Values from experiment

[experimental] MnSeO3 (P21/c, 40 atoms per cell, 293 K, diffraction): volume of the unit cell = 590.4 Å³, or 14.76 Å³ per atom
[experimental] SiI3 (R-3, hexagonal axes, 24 atoms per cell, single crystal, 173 K, single-crystal X-ray diffraction): volume of the unit cell = 981.7 Å³, or 40.90 Å³ per atom